Simulation summary

formula  symmetry  case  functional  volume [Å³ per atom]  experiment
aluminum arsenide  -  +1.6% (111) biaxial strain  GFN1-xTB (tight binding)  22.1  unstrained AlAs (F-43m): volume = 22.67 Å³/atom (diffraction)
GaPt3  #140  -  PBE  15.4  GaPt3 (P4/mbm): volume = 14.76 Å³/atom (diffraction)
NaCl-type potassium bromide  -  -  PET-OMAD-S (machine-learned potential)  35.1  volume = 35.69 Å³/atom (diffraction)
K2LiScSb2  Ibam  -  PBE  32.9  -
lanthanum sulfide bromide  #14  -  r2SCAN  30.1  -
GdPdIn  P-62m  -  r2SCAN  22.2  -
FeF2  Pbca  -  PBE  11.6  FeF2 (P42/mnm): volume = 12.16 Å³/atom (diffraction)
half-Heusler NiScSb  -  +0.75% (001) biaxial strain  PET-OMAD-S+D3(BJ) (machine-learned potential)  17.8  -
rock-salt titanium monocarbide  -  -  GFN1-xTB (tight binding)  9.8  volume = 10.13 Å³/atom (diffraction)
NbTiLuO6  #44  -  HSE06  10.3  -
PbHfB2O6  #148  -  r2SCAN  12.3  -
Cs3LiAg2Te3  P3m1  -  r2SCAN+rVV10  36.8  -
Zr2Sr3O7  #139  -  r2SCAN  15.0  -
Co3Fe2  #62  -  PBE  11.4  -
hcp rhenium  -  +3% (10-10) biaxial strain  PBEsol  15.1  unstrained Re (P63/mmc): volume = 14.71 Å³/atom (diffraction)
Co2IrTa  #123  -  PET-OMAD-S (machine-learned potential)  12.7  -
Zr2HfC2N  #156  -  PBEsol  12.3  -
HfCuSi2  P4/nmm  -  r2SCAN  15.1  -
BaCu2O2  I41/amd  -  r2SCAN+rVV10  16.2  volume = 16.48 Å³/atom (diffraction)
Sn2Ir  #225  -  PBEsol  21.3  volume = 21.22 Å³/atom (diffraction)
SrGaAl  Pnma  -  r2SCAN  24.0  -
AgCaLiC4  #8  -  r2SCAN  16.9  -
ZrSiSe  P4/nmm  -  PBE  18.9  volume = 18.30 Å³/atom (diffraction)
nickeline (NiAs)  P63/mmc  -0.75% uniaxial strain along [0001]  CHGNet 0.3.0 (machine-learned potential)  14.3  unstrained NiAs (P63/mmc): volume = 14.07 Å³/atom (diffraction)
Hg3PdBa4  #229  -  r2SCAN+rVV10  33.2  -
InSCl  R3m  -  r2SCAN+rVV10  24.6  -
C15 W2Zr  -  -1% (110) biaxial strain  MACE-MPA-0 (machine-learned potential)  18.6  unstrained W2Zr (Fd-3m): volume = 18.40 Å³/atom (diffraction)
rutile SnO2  P42/mnm  at 12 GPa  PBE  11.9  SnO2 (P42/mnm) at ambient pressure: volume = 11.92 Å³/atom (diffraction)
Pt2PdS6  #164  -  r2SCAN+rVV10  18.5  -
Si8C7Ge  #6  under uniaxial strain of +2.25% in the [001] direction  PET-OMat-S (machine-learned potential)  11.7  -
KCu2Se2  I4/mmm  -  r2SCAN  21.4  KCu2Se2 (Fmmm): volume = 21.91 Å³/atom (diffraction)
CaYGeH  P-6m2  -  PET-OMAD-S (machine-learned potential)  21.5  -